Calculated properties

Q: What does DFT-LDA give for lonsdaleite silicon (uniaxial [0001] strain of +1%, laterally clamped) (remark: without LO-TO splitting)?
A: The top optical phonon is 505 cm⁻¹.
Experiment gives unstrained Si (4-layer polytype, P63/mmc) a highest zone-centre phonon of 516 cm⁻¹ (powder, Raman at room temperature).

Q: What does PET-OMat-S (machine-learned potential) give for Sn2Au2Ce (I4/mmm) (remark: doubtful: it relaxed to a cell whose proportions differ from the given one's by over 8%; without LO-TO splitting)?
A: The top optical phonon is 191 cm⁻¹.

Q: What does r²SCAN give for Pb3BaTe4 (Cmmm) (remark: without LO-TO splitting)?
A: The top optical phonon is 113 cm⁻¹.

Q: What does PET-MAD-S 1.6 (machine-learned potential) give for Zn4PbSe3Te2 (R3m) (same cell size and shape as CdZn4Se3Te2) (remark: without LO-TO splitting)?
A: The top optical phonon is 236 cm⁻¹.